When HoMoO4F [P21/c] is calculated with r²SCAN, the average Ho Bader charge is 2.33 e, the average Mo Bader charge is 2.78 e, the average O Bader charge is -1.08 e and the average F Bader charge is -0.80 e.
We ran GGA-PBEsol on Cd6Zn6S9Te2Se [P31m] and found that its formation energy from the elements is -0.6 eV atom⁻¹.
When InSnO2F [P4mm] is calculated with HSE06, the calculated energy band gap is 2.6 eV.
When Ca4RhBi [C2/c] is calculated with r²SCAN, the local magnetic moment on Rh is 0.05 Bohr magnetons.
When Ba2EuReO6 [Fm-3m] is calculated with r²SCAN, the Re 5d electron count per atom (filled states) is 4.1, the occupied Re 5d band center relative to the Fermi level is -5.83 eV, the O 2p electron count per atom (filled states) is 5.0 and the occupied O 2p band center relative to the Fermi level is -4.60 eV.
We ran r²SCAN on YAuOTe [Cmme] and found that its calculated energy band gap is 0.5 eV.
We ran r²SCAN on moganite (SiO2) [C2/c] (at 300 K) and found that its phonon thermal conductivity is 5.9 W/(m K), its isotopically pure lattice thermal conductivity is 5.9 W/(m K), its lattice thermal conductivity of a polycrystal with 100 nm grains is 4.7 W/(m K), its lattice thermal diffusivity is 3.1 mm²/s, its constant-volume heat capacity is 1.93 MJ/(m³ K) and its heat-capacity-weighted phonon–phonon linewidth in per cent of frequency is 1.8. Measurements on SiO2 (amorphous, fused silica) find a thermal conductivity of 1.4 W/(m K) (bulk).
When Ag2MgGeO4 [I-4] is calculated with r²SCAN, the ε_elec from r2SCAN is 4.13.
We ran r²SCAN on Ta5NbMo4 [P4/mmm] and found that its Ta 5d PDOS at EF (states/eV/Ta atom) is 0.59, its Nb 4d PDOS at EF (states/eV/Nb atom) is 1.09 and its Mo 4d PDOS at EF (states/eV/Mo atom) is 0.76.
We ran HSE06 on C6H18B10O2 [P-1] and found that its calculated energy band gap is 6.7 eV.
We ran r²SCAN on AuCrSe2 [R-3m] and found that its electric field gradient Vzz at Cr is 1.43 ×10²¹ V/m², its Cr quadrupolar asymmetry parameter ηQ is 0.00, its modulus of the chromium nuclear quadrupole coupling e²Qq/h is 5.17 MHz, its highest-frequency Cr NQR line is 2.59 MHz, its electric field gradient Vzz at Se is 12.3 ×10²¹ V/m² and its Se quadrupolar asymmetry parameter ηQ is 0.00.
When Cu2ZrSeS2 [C2/m] is calculated with HSE06+SOC, the Seebeck coefficient along the most conductive principal axis at 600 K without doping is 47 uV/K, the intrinsic thermopower along the second most conductive direction at 900 K is 314 uV/K and the Seebeck coefficient α without doping (third most conductive axis, T = 600 K) is 17 uV/K.
When La5Ir2Ag2 [Cmce] is calculated with r²SCAN, the resistivity × MFP, worst axis is 30.2 ×10⁻¹⁶ Ω m².
When α-Ti3AlC2(0001) on top of rhombohedral MoS2(0001) is calculated with r²SCAN+rVV10, the shortest interatomic distance across the interface is 2.49 Å and the interface dipole is -0.202 eV.
When Nb substituting for Ti (12-fold site) in Ti2As [P31m] (1 in 18) is calculated with optB86b-vdW (remark: doubtful: it includes the strain energy of another functional's geometry), the energy of substitution is 0.8 eV.
We ran r²SCAN on Sr2CuGe2Si [Fmmm] and found that its average Sr Bader charge is 1.38 e, its average Cu Bader charge is -0.42 e, its average Ge Bader charge is -0.87 e and its average Si Bader charge is -0.61 e.
When α-Al(100) on top of anti-Ruddlesden-Popper Ca4P2O(001), lattice match 2 is calculated with r²SCAN+rVV10 (remark: this method failed a lab check: work of separation), the W_sep is 0.987 J/m^2.
When BiCuOSe [P4/nmm] is calculated with r²SCAN, the bulk modulus B is 86 GPa. Experimentally, it has a bulk modulus of 83 GPa (powder, synchrotron XRD in diamond anvil cell).
When TiVC [I-42d] is calculated with r²SCAN, the bulk modulus B is 219 GPa.
We ran GGA-PBEsol on USbSe [P4/nmm] and found that its formation energy from the elements is -0.7 eV atom⁻¹.
When LaSb2B2N [I4/mmm] is calculated with r²SCAN-L, the calculated energy band gap is 0.0 eV.
When the (111) facet of Z phase (CrNbN) (top layer NbN, then Cr) is calculated with r²SCAN, the directionally averaged tensile surface stress is 1.6 N/m.
We ran r²SCAN on Zn3Al [C2/m] and found that its average DOS within approximately ±0.2 eV of the Fermi level is 0.265 states/eV per atom and its average band velocity magnitude at EF is 14.04 10⁵ m/s.
When the (010) surface of Ba3CaO4 [Amm2] (ending in half a plane of Ba over O, from the bulk band edges) is calculated with r²SCAN, the surface ionization energy is 2.8 eV.